First-principles data

| crystal | space group | case | expt. | functional | remark | result |
|---|---|---|---|---|---|---|
| Bi4Te3S3 | R3m, rhombohedral | V_S center, Wyckoff 3a (0, 0, 0.69), at the chemical potential limit that most favors the defect | - | r2SCAN+rVV10 with HSE06 band edges | further charges may be stable | E_form at the VBM (q = +2) -0.28 eV; E_form at the VBM (q = 0) 1.11 eV |
| ScRh3B (111) surface | Pm-3m, cubic | B-terminated, with ScRh3 beneath and, on the other side, ScRh3-terminated, with B beneath | - | DFT-r2SCAN | - | γ_avg 2.31 J/m²; mean surface stress (f_xx + f_yy)/2 (tension positive) 1.7 N/m |
| CaIrPtSi2 | P4/nmm, tetragonal | - | - | DFT-r2SCAN | - | Fermi-level DOS including spin-orbit effects 0.39 per eV per atom; cohesive energy per atom with spin-orbit coupling (SOC) 5.60 eV atom⁻¹ |
| ScIn2AlN4 | C2/m, monoclinic | - | - | DFT (LDA) | - | volume 11 Å³/atom |
| Y4SnTe2S | Imma | - | - | r2SCAN+rVV10 | - | electric field gradient V_zz at Sn -0.72 ×10²¹ V/m²; η of the EFG at Sn 0.72; electric field gradient V_zz at S 1.15 ×10²¹ V/m²; η of the EFG at S 0.45; absolute value of the nuclear quadrupole coupling constant of sulfur 1.94 MHz; highest S NQR frequency 1.00 MHz |
| La2Sc2O5 | Imma, orthorhombic | - | - | DFT-r2SCAN | - | interband ε_2 at 3 eV 1.5; interband ε_2 at 5 eV 1.9 |
| Hf3TiTe8 | R-3m, rhombohedral | - | - | r2SCAN+rVV10 | - | shear modulus 14.9 GPa; E-modulus 37.8 GPa; Poisson ratio (ν) 0.26; calculated density 7.19 g cm⁻³; K 24.7 GPa; elastic anisotropy index Aᵁ 3.4 |
| TiV2O4 | Imma, orthorhombic | - | - | DFT-r2SCAN | doubtful | directionally averaged hole effective mass (harmonic mean) 2.242 m_0 |
| Ta2O5 | C2 | (001) surface, ending in O over Ta, from the bulk band edges | - | DFT-r2SCAN | - | E_vac − E_VBM 9.6 eV |
| TbRhO3 | Pnma | - | - | DFT-r2SCAN | - | elastic tensor component C11 376 GPa; elastic tensor component C12 156 GPa; elastic tensor component C13 201 GPa; elastic tensor component C22 319 GPa; elastic tensor component C23 126 GPa; elastic tensor component C33 265 GPa |
| Y3ScS4 | Cmmm | - | - | DFT-r2SCAN | - | elastic tensor component C11 165 GPa; elastic tensor component C12 30.1 GPa; elastic tensor component C13 107 GPa; elastic tensor component C22 244 GPa; elastic tensor component C23 30.1 GPa; elastic tensor component C33 164 GPa |
| Ti2CrPt2CuAl2 | P-4m2, tetragonal | - | - | DFT-r2SCAN | - | abs(m_spin) on Cr (SOC) 0.45 μ_B |
| Sr2LuCrO6 | C2/m, monoclinic | - | - | r2SCAN+U | - | energy above the ground-state hull 92 meV/atom; calculated density 6.50 g cm⁻³ |
| FeAlTeO6 | P-31c, trigonal | - | - | r2SCAN+U and HSE06 | - | static dielectric constant ε_0 15 |
| Be2Pb2AsP3 | C2, monoclinic | - | - | an estimate of the branch point (r2SCAN) | - | E_CNL − E_V -0.12 eV |
| Zn2SnGeN4 | I-4 | - | - | DFT (LDA) | - | directionally averaged hole effective mass (harmonic mean) 0.440 m_0 |
| La2InGe2 (221) surface | P4/mbm, tetragonal | - | - | DFT-r2SCAN | - | specific surface energy 0.9 J/m² |
| BaCuP | P63/mmc, hexagonal | - | - | DFT-r2SCAN | - | lightness (L*) 69; CIELAB a* 0.00; CIELAB b* 3; C* (CIELAB color) 3 |
| BaMgHgCl6 | P312, trigonal | - | - | r2SCAN+rVV10 | - | energy above the ground-state hull 59 meV/atom; E_coh 3.38 eV atom⁻¹; calculated density 3.74 g cm⁻³; DFT+SOC formation energy -1.972 eV atom⁻¹ |
| chalcopyrite ZnSnP2 | I-42d | - | thermal conductivity = 4.2 W/(m K) (polycrystal, 300 K, flash thermal diffusivity) | DFT-HSE06 | - | a-axis lattice thermal conductivity at 300 K (BTE, HSE06) 37.24 W/(m·K); κ_L along b at 300 K (BTE, HSE06) 37.24 W/(m·K); c-axis lattice thermal conductivity at 300 K from the Boltzmann transport equation with HSE06 39.02 W/(m·K); Λ at κ_cum/κ_L = 0.5 (HSE06 phonon BTE, 300 K) 442.3 nm; isotropic average of κ_l at 300 K in the absence of isotopic disorder (HSE06 Boltzmann transport calculation) 42.63 W/(m·K); fractional four-phonon scattering rate Γ_4/Γ_tot of heat-carrying phonons at 300 K from the HSE06 Boltzmann transport equation (BTE) 12.7 % |
| high-temperature BaGeO3 | - | - | - | Boltzmann equation in r2SCAN | - | coherence fraction κ_C/(κ_P + κ_C) at 300 K from r2SCAN BTE calculations 17.86 %; ratio of κ_L in the most conductive direction to that in the least conductive at 300 K (Boltzmann transport, r²SCAN) 1.82; smallest principal value of the lattice thermal conductivity tensor at 300 K from the Boltzmann transport equation with r²SCAN 1.07 W/(m·K); mean fractional phonon linewidth ⟨Γ/ω⟩ at T = 300 K from r²SCAN 4.3 %; κ_l,avg (300 K, phonon BTE, r2SCAN) 1.48 W/(m·K) |
| OsO4 | C2/c, monoclinic | - | - | DFT-r2SCAN | - | lattice parameter a 9.423 Å; b lattice parameter 4.479 Å; c lattice constant 8.571 Å |
| Hf2ZrSe6 | C2/m, monoclinic | - | - | r2SCAN+rVV10 | - | m_dh* 0.94 m_0; N_v at 300 K 2.3e+19 per cm³; VB1–VB2 splitting 0.00 eV |
| 1L-PtS2 in contact with NiSi2 (111) | - | - | - | r2SCAN+rVV10 | - | unrelaxed separation energy per unit area 0.662 J/m²; vertical distance between the monolayer and the surface 2.353 Å; WF of the contact 4.483 eV; vacuum level shift on adding the 2D layer 0.653 eV |
| Mg2FeTeO6 | P1 | - | - | r2SCAN+U | - | elastic tensor component C45 -4.0 GPa; elastic tensor component C46 -2.4 GPa; elastic tensor component C56 6.8 GPa |
| Hf4IrRh3As4 | P-43m, cubic | - | - | r2SCANh | - | computed smallest direct gap 0.998 eV |
| W6MoCr | P4/mmm, tetragonal | - | - | DFT-r2SCAN | - | bulk modulus B 305 GPa |
| NaLi2LaBr6 | R3 | - | - | r2SCAN+rVV10 | - | energy above the ground-state hull 53 meV/atom; E_coh 3.67 eV atom⁻¹; calculated density 3.88 g cm⁻³ |
| scheelite-type RbIO4 | - | Li_i center | - | DFT-HSE06 | further charges may be stable | charge-state transition level (+1/0) referenced to the VBM 3.75 eV; donor ionization energy (+1/0) 0.81 eV |
| K3Na2In4I9 | Immm | - | - | HSE06 with spin-orbit coupling | - | minimum direct gap minus fundamental gap from HSE06 with spin-orbit coupling 0.00 eV; HSE06 energy gap without minus with spin-orbit interaction 0.06 eV |
| SnHBr3 | P21/c, monoclinic | - | - | r2SCAN+rVV10 | - | Br 4p-band center vs. VBM (occupied states) -2.14 eV |
| ZnAl2S4 | I-42m, tetragonal | - | ZnAl2S4 (layered hexagonal): band gap = 4.36 eV | DFT-HSE06 | - | computed energy band gap 4.1 eV |